Simulation summary

HSE06@PBE predicts that LiYS2 (R-3m) has a calculated minimum direct energy gap of 4.045 eV.
phonons at Γ and the response to a field (r2SCAN) predicts that Cu2PdWSe4 (P-42m) (temperature: 300, bands: hse06, carriers: electrons, doping: 19) has a static permittivity entered in the AMSET transport calculation of 8.9 and an effective polar phonon frequency in energy units of 25 meV.
r²SCAN gives Zr2Mo2CN (I-4m2) an atomic volume of 14.4 Å3/atom.
the learned potential PET-MAD, at its own relaxed structure and not DFT's predicts that LiBaPo3 (Cmcm) has a V_0 (MLIP-relaxed structure) of 35.85 Å3/atom and a MLIP formation energy (MLIP-relaxed structures) of -1.055 eV per atom.
r²SCAN predicts that MgCd4Se5 (I-4) has an electronic part of the relative permittivity at the r²SCAN level of 5.88.
CHGNet 0.3.0 (machine-learned potential) gives SrC2-I (-2% uniaxial strain parallel to [110]) an atomic volume of 19.1 Å3/atom. When unstrained SrC2 (I4/mmm) is measured, the volume is 19.09 Å³/atom (diffraction).
GGA-PBE gives Th2ReTe (P63/mmc) a ΔH_f of -0.43 eV per atom.
HSE (32% exact exchange) gives the Se center in Al24Ga24N48 an excess energy over the unstrained binary constituents of 11 meV per cation.
r²SCAN gives GdPt3 (Pm-3m) a bulk modulus of 182 GPa.
PET-OMat-S (machine-learned potential) gives Cs4V2S5 (Cm) (-0.8% biaxial strain in the (010) plane) an E_strained − E_unstrained of 0.392 meV atom⁻¹ and an average in-plane stress (tensile positive) of -0.172 GPa.
LDA predicts that A15 Mo3Al (at 3 GPa) has an atomic volume of 14.4 Å3/atom.
r²SCAN gives Ti2NbO3 (P4/mmm) a net magnetic moment μ of 0.05 Bohr magnetons per atom.